Q: What does DFT-r2SCAN give for Ti2AlC MAX phase?
A: The highest phonon frequency ω_max is 687 cm^-1, the average phonon wavenumber is 352 cm^-1, the Debye temperature θD from the average phonon frequency is 676 K, the max. phononic bandgap width is 167 cm^-1, the ZPE is 65.6 meV per atom and the gravimetric heat capacity at constant volume (298 K) is 0.575 J/g·K.
Experiment gives it a Debye temperature of 746 K (211 MAX phase, calorimetric).

Q: What does r2SCAN+rVV10 give for KMgBi intermetallic (P4/nmm)?
A: The highest phonon frequency ω_max is 261 cm^-1, the highest zone-center longitudinal optical phonon frequency is 256 cm^-1, the average phonon wavenumber is 124 cm^-1, the Debye temperature θD from the average phonon frequency is 238 K, the max. phononic bandgap width is 43 cm^-1 and the ZPE is 23.1 meV per atom.
Experimentally, it has a Debye temperature of 212 K (single crystal, calorimetric, T^3 term of heat capacity).

Task: estimate the DFT-r2SCAN result for zirconium thallium carbide MAX phase.
Answer: highest phonon frequency ω_max 576 cm^-1, average phonon wavenumber 248 cm^-1, Debye temperature θD from the average phonon frequency 476 K, max. phononic bandgap width 216 cm^-1, ZPE 46.2 meV per atom and gravimetric heat capacity at constant volume (298 K) 0.215 J/g·K

Q: What does DFT-r2SCAN give for AlF3 (P4/nmm)?
A: The highest phonon frequency ω_max is 822 cm^-1, the highest zone-center longitudinal optical phonon frequency is 822 cm^-1, the average phonon wavenumber is 383 cm^-1, the Debye temperature θD from the average phonon frequency is 734 K, the max. phononic bandgap width is 0 cm^-1 and the ZPE is 71.2 meV per atom.

Task: estimate the r2SCAN+rVV10 result for CuZrF6·4H2O (P21/c).
Answer: highest phonon frequency ω_max 3587 cm^-1, highest zone-center longitudinal optical phonon frequency 3587 cm^-1, average phonon wavenumber 866 cm^-1, Debye temperature θD from the average phonon frequency 1661 K, max. phononic bandgap width 1761 cm^-1 and ZPE 161.0 meV per atom

Q: What does DFT-r2SCAN give for the yttrium zinc sulfide Y2ZnS4 (Pnma)?
A: The highest phonon frequency ω_max is 377 cm^-1, the highest zone-center longitudinal optical phonon frequency is 377 cm^-1, the average phonon wavenumber is 195 cm^-1, the Debye temperature θD from the average phonon frequency is 374 K, the max. phononic bandgap width is 0 cm^-1 and the ZPE is 36.3 meV per atom.

Task: estimate the DFT-r2SCAN result for the beryllium cadmium tin phosphide BeCdSn2P4 (I-4).
Answer: highest phonon frequency ω_max 528 cm^-1, highest zone-center longitudinal optical phonon frequency 528 cm^-1, average phonon wavenumber 248 cm^-1, Debye temperature θD from the average phonon frequency 475 K, max. phononic bandgap width 117 cm^-1 and ZPE 46.0 meV per atom

Q: What does r2SCAN+rVV10 give for Mn2PtSe6 (C2/m) (remark: may be too low, without LO-TO splitting)?
A: The highest phonon frequency ω_max is 296 cm^-1.

Q: What does DFT-r2SCAN give for the gadolinium manganese gallium sulfide Gd3MnGaS7 (P63)?
A: The highest phonon frequency ω_max is 392 cm^-1, the highest zone-center longitudinal optical phonon frequency is 392 cm^-1, the average phonon wavenumber is 192 cm^-1, the Debye temperature θD from the average phonon frequency is 368 K, the max. phononic bandgap width is 50 cm^-1 and the ZPE is 35.7 meV per atom.

Task: estimate the r2SCAN+rVV10 result for ordered Sn0.5Ge0.5Se (Pmc21).
Answer: highest phonon frequency ω_max 222 cm^-1, average phonon wavenumber 119 cm^-1, Debye temperature θD from the average phonon frequency 229 K, max. phononic bandgap width 19 cm^-1, ZPE 22.2 meV per atom and gravimetric heat capacity at constant volume (298 K) 0.276 J/g·K

Q: What does DFT-r2SCAN give for CsCr5Se8 (C2/m) (remark: may be too low, without LO-TO splitting)?
A: The highest phonon frequency ω_max is 293 cm^-1.

Task: estimate the r2SCAN+rVV10 result for the potassium zinc arsenide K4ZnAs2 (R-3m).
Answer: highest phonon frequency ω_max 346 cm^-1, highest zone-center longitudinal optical phonon frequency 346 cm^-1, average phonon wavenumber 111 cm^-1, Debye temperature θD from the average phonon frequency 214 K, max. phononic bandgap width 109 cm^-1 and ZPE 20.7 meV per atom

Task: estimate the DFT-r2SCAN result for η-Mo4Ni2C.
Answer: highest phonon frequency ω_max 664 cm^-1, average phonon wavenumber 250 cm^-1, Debye temperature θD from the average phonon frequency 479 K, max. phononic bandgap width 260 cm^-1, ZPE 46.4 meV per atom and gravimetric heat capacity at constant volume (298 K) 0.295 J/g·K

Q: What does r2SCAN+rVV10 give for the barium manganese telluride Ba2MnTe3 (Pnma)?
A: The highest phonon frequency ω_max is 200 cm^-1, the average phonon wavenumber is 97 cm^-1, the Debye temperature θD from the average phonon frequency is 186 K, the max. phononic bandgap width is 35 cm^-1, the ZPE is 18.0 meV per atom and the gravimetric heat capacity at constant volume (298 K) is 0.206 J/g·K.

Task: estimate the r2SCAN+U+rVV10 result for tungsten(V) fluoride (C2/c).
Answer: highest phonon frequency ω_max 740 cm^-1, average phonon wavenumber 292 cm^-1, Debye temperature θD from the average phonon frequency 559 K, max. phononic bandgap width 40 cm^-1, ZPE 54.2 meV per atom and gravimetric heat capacity at constant volume (298 K) 0.437 J/g·K

Task: estimate the DFT-r2SCAN result for the niobium silicide Nb3Si2 (P4/mbm).
Answer: highest phonon frequency ω_max 472 cm^-1, average phonon wavenumber 250 cm^-1, Debye temperature θD from the average phonon frequency 479 K, max. phononic bandgap width 92 cm^-1, ZPE 46.4 meV per atom and gravimetric heat capacity at constant volume (298 K) 0.325 J/g·K

Q: What does r2SCAN+U give for O3-NaCrO2 (R-3m)?
A: The highest phonon frequency ω_max is 657 cm^-1, the average phonon wavenumber is 372 cm^-1, the Debye temperature θD from the average phonon frequency is 713 K, the max. phononic bandgap width is 30 cm^-1, the ZPE is 69.1 meV per atom and the gravimetric heat capacity at constant volume (298 K) is 0.708 J/g·K.

Q: What does DFT-r2SCAN give for K3NaP2O6F2 (P-3m1)?
A: The highest phonon frequency ω_max is 1223 cm^-1 and the highest zone-center longitudinal optical phonon frequency is 1223 cm^-1.

Task: estimate the r2SCAN+U result for Ag2CuFeO4 (P2/m) (remark: may be too low, without LO-TO splitting).
Answer: highest phonon frequency ω_max 644 cm^-1

Task: estimate the DFT-r2SCAN result for In4Sn3O12 (P1).
Answer: highest phonon frequency ω_max 720 cm^-1, highest zone-center longitudinal optical phonon frequency 716 cm^-1, average phonon wavenumber 347 cm^-1, Debye temperature θD from the average phonon frequency 665 K, max. phononic bandgap width 17 cm^-1 and ZPE 64.5 meV per atom

Task: estimate the r2SCAN+rVV10 result for the gold indium telluride AuIn5Te8 (C2).
Answer: highest phonon frequency ω_max 188 cm^-1, highest zone-center longitudinal optical phonon frequency 188 cm^-1, average phonon wavenumber 103 cm^-1, Debye temperature θD from the average phonon frequency 198 K, max. phononic bandgap width 16 cm^-1 and ZPE 19.2 meV per atom

Task: estimate the r2SCAN+rVV10 result for chalcopyrite cadmium germanium diarsenide (I-42d) (remark: may be too low, without LO-TO splitting).
Answer: highest phonon frequency ω_max 273 cm^-1

Q: What does r2SCAN+rVV10 give for the bismuth indium telluride Bi2In2Te5 (P-3m1)?
A: The highest phonon frequency ω_max is 149 cm^-1, the average phonon wavenumber is 82 cm^-1, the Debye temperature θD from the average phonon frequency is 158 K, the max. phononic bandgap width is 0 cm^-1, the ZPE is 15.3 meV per atom and the gravimetric heat capacity at constant volume (298 K) is 0.172 J/g·K.

Task: estimate the r2SCAN+rVV10 result for ordered Mg0.5Cd0.5Se (R3m).
Answer: highest phonon frequency ω_max 322 cm^-1, highest zone-center longitudinal optical phonon frequency 322 cm^-1, average phonon wavenumber 158 cm^-1, Debye temperature θD from the average phonon frequency 303 K, max. phononic bandgap width 65 cm^-1 and ZPE 29.3 meV per atom

Task: estimate the DFT-r2SCAN result for Mg3P2 (Ia-3).
Answer: highest phonon frequency ω_max 411 cm^-1, highest zone-center longitudinal optical phonon frequency 411 cm^-1, average phonon wavenumber 245 cm^-1, Debye temperature θD from the average phonon frequency 469 K, max. phononic bandgap width 0 cm^-1 and ZPE 45.5 meV per atom

Task: estimate the r2SCAN+U result for the manganese vanadium fluoride MnVF4 (Cmmm).
Answer: highest phonon frequency ω_max 525 cm^-1, highest zone-center longitudinal optical phonon frequency 524 cm^-1, average phonon wavenumber 264 cm^-1, Debye temperature θD from the average phonon frequency 507 K, max. phononic bandgap width 0 cm^-1 and ZPE 49.1 meV per atom

Task: estimate the DFT-r2SCAN result for rorisite (CaClF) (P4/nmm).
Answer: highest phonon frequency ω_max 440 cm^-1, highest zone-center longitudinal optical phonon frequency 440 cm^-1, average phonon wavenumber 212 cm^-1, Debye temperature θD from the average phonon frequency 406 K, max. phononic bandgap width 0 cm^-1 and ZPE 39.4 meV per atom

Task: estimate the r2SCAN+U result for CaNi3(CO3)4 (R32).
Answer: highest phonon frequency ω_max 1603 cm^-1, highest zone-center longitudinal optical phonon frequency 1600 cm^-1, average phonon wavenumber 569 cm^-1, Debye temperature θD from the average phonon frequency 1091 K, max. phononic bandgap width 284 cm^-1 and ZPE 105.8 meV per atom

Q: What does r2SCAN+rVV10 give for lead chloride hydroxide (C2/m)?
A: The highest phonon frequency ω_max is 3727 cm^-1, the highest zone-center longitudinal optical phonon frequency is 3727 cm^-1, the average phonon wavenumber is 539 cm^-1, the Debye temperature θD from the average phonon frequency is 1033 K, the max. phononic bandgap width is 2974 cm^-1 and the ZPE is 100.2 meV per atom.

Task: estimate the r2SCAN+U result for caesium hexafluorocobaltate(IV) (Fm-3m).
Answer: highest phonon frequency ω_max 662 cm^-1, highest zone-center longitudinal optical phonon frequency 662 cm^-1, average phonon wavenumber 256 cm^-1, Debye temperature θD from the average phonon frequency 492 K, max. phononic bandgap width 112 cm^-1 and ZPE 47.7 meV per atom

Task: estimate the DFT-r2SCAN result for the barium holmium palladium oxide BaHo2PdO5 (P4/mbm).
Answer: highest phonon frequency ω_max 719 cm^-1, average phonon wavenumber 282 cm^-1, Debye temperature θD from the average phonon frequency 540 K, max. phononic bandgap width 126 cm^-1, ZPE 52.4 meV per atom and gravimetric heat capacity at constant volume (298 K) 0.286 J/g·K

Task: estimate the DFT-r2SCAN result for SrPtTeO6 (P312).
Answer: highest phonon frequency ω_max 689 cm^-1, highest zone-center longitudinal optical phonon frequency 684 cm^-1, average phonon wavenumber 380 cm^-1, Debye temperature θD from the average phonon frequency 730 K, max. phononic bandgap width 136 cm^-1 and ZPE 70.8 meV per atom